Crystal & Symmetry & System & Functional & Remark & Result & experimental value \\
\hline
KTlSeS & Ima2 & +2.25% uniaxial strain along [010] & HISS+SOC & - & computed minimum vertical band gap 2.389 eV & - \\
Na3Np3GeS8 & R-3m & - & r2SCAN & - & total m_s (with SOC) 9.61 μB per formula unit & - \\
Pd6Cu5Se & Immm & - & r2SCAN & - & partial DOS of Pd 4d states at E_F per eV and Pd atom 0.29; partial DOS of Cu 3d states at E_F per eV and Cu atom 0.14; partial DOS of Se 4p states at E_F per eV and Se atom 0.62 & - \\
CuZn2GeSe4 & I-42m & - & r2SCAN & - & computed electronic band gap 0.00 eV & - \\
Mn3AlB4 & Pmmm & +2% biaxial strain in the (001) plane, other dimensions held & r2SCAN+rVV10 & doubtful & energy relative to the unstrained structure 7.758 meV per atom; average in-plane stress (σ_xx + σ_yy)/2 (tensile > 0) 6.947 GPa & - \\
ZnSc2O4 spinel & - & point defect V_O & DD-RSH-CAM & further charges may be stable & trap level E_t − E_v (2+/+) 4.04 eV; trap depth E_c − E_t (2+/+) 2.37 eV; trap level E_t − E_v (+/0) 4.32 eV; trap depth E_c − E_t (+/0) 2.09 eV & - \\
Y2ZrN3 (131) & C2/m & - & r2SCAN & - & WF 1.68 eV & - \\
rock-salt zirconium nitride & Fm-3m & - & MS2 & - & V/N 11.9 Å³/atom & volume 11.99 Å³/atom (diffraction) \\
Ca4Au3Zn & Pmm2 & - & r2SCAN & metallic, and in good metals electrons carry most of the heat & K/μ 2.39; compressional wave velocity 3.33 km s⁻¹; transverse speed of sound 1.73 km s⁻¹; average sound velocity 1.93 km s⁻¹; Debye temperature 196 K; minimal lattice thermal conductivity (k_min) 0.44 W/(m·K) & - \\
MgInSbTe & R3m & - & G0W0 from r2SCAN & - & G0W0 Fermi surface complexity factor for holes 2.2; G₀W₀ quasiparticle hole mass in the direction of smallest mass 0.16 m_0; G0W0 hole effective mass along the heaviest direction 3.48 m_0; assured N_v*K* for holes from single-shot GW 2.2; assured hole density-of-states effective mass (G0W0) 0.39 m_0 & - \\
Ni3MnSe6 & R3 & - & r2SCAN & - & d ln M/d ln V 1.82; bulk modulus −V(∂P/∂V) 81.7 GPa & - \\
LiGeBO4 & I-4 & Ge on B's site & r2SCAN with HSE06 band edges & - & trap level E_t − E_v (+/−) 4.72 eV; trap depth E_c − E_t (+/−) 2.06 eV & - \\
RbVP2S7 & C2 & - & r2SCAN+rVV10 & - & single-crystal elastic constant C46 -1.0 GPa & - \\
PrRuGe & P4/nmm & - & r2SCAN & - & nearest-neighbour bond length d(Ru–Ge) 2.51 Å; nearest-neighbour bond length d(Pr–Ru) 3.06 Å & - \\
CeAsTe & I4/mmm & - & r2SCAN+rVV10 & - & formation energy per atom -1.39 eV per atom & - \\
KSr2ScCl8 & P2/m & - & r2SCAN+rVV10 shifted to the HSE06 gap & - & direct optical absorption onset E_onset at 1 μm⁻¹ 5.38 eV; computed absorption onset relative to the band gap 0.09 eV; direct optical absorption onset E_onset at 10 μm⁻¹ 5.70 eV; direct optical absorption coefficient α at λ = 589 nm 0.00 per μm; ideal solar cell efficiency for a 0.5 μm thick absorber with direct absorption only 0.0 % & - \\
YbPtSb (110) & F-43m & terminated by YbPtSb over YbPtSb & r2SCAN & - & surface energy per unit area 1.04 J/m^2 & - \\
Ni3Sn4 & C2/m & - & r2SCAN & - & G_iso 55.4 GPa; isotropic modulus of elasticity E 143 GPa; Poisson coefficient ν in the isotropic approximation 0.289; single-crystal elastic constant C11 201 GPa; single-crystal elastic constant C12 71.4 GPa; single-crystal elastic constant C13 70.7 GPa & shear modulus 50 GPa (293 K, from Young's modulus and Poisson's ratio measured in compression), Young's modulus 133.3 GPa (293 K, static compression test), Poisson's ratio 0.33 (monoclinic) \\
Rh3SnTe5 & P2/m & - & r2SCAN & - & number of 5s electrons per tellurium atom in filled states 1.8; centroid of the occupied Te 5s PDOS (E_F = 0) -12.34 eV; number of 5p electrons per tellurium atom in filled states 4.0; centroid of the occupied Te 5p PDOS (E_F = 0) -4.17 eV & - \\
low quartz (silica) & - & As_Si-F_i associate & HSE06 & shallow levels aren't counted & highest stable charge state q_max 1 e & - \\
SiSSe & P21/c & -1% uniaxial strain along [001] & rev-vdW-DF2 & - & computed electronic band gap 2.49 eV & - \\
TaNi2Si2 & I4/mmm & - & r2SCAN+SOC & - & DOS within ~0.2 eV of E_F 0.454 states/eV per atom & - \\
YTa3N6 & P21/m & holes & HSE06 + SOC & - & S (900 K, doping 1e+18 cm⁻³) 670 μV/K; S (900 K, doping 1e+19 cm⁻³) 477 μV/K; S (900 K, doping 1e+20 cm⁻³) 286 μV/K; S (900 K, doping 1e+21 cm⁻³) 127 μV/K & - \\
Ru2IrSi3 & P4/mmm & - & r2SCAN & - & bulk resistivity × MFP, c direction 15.71 10⁻¹⁶ Ω m² & - \\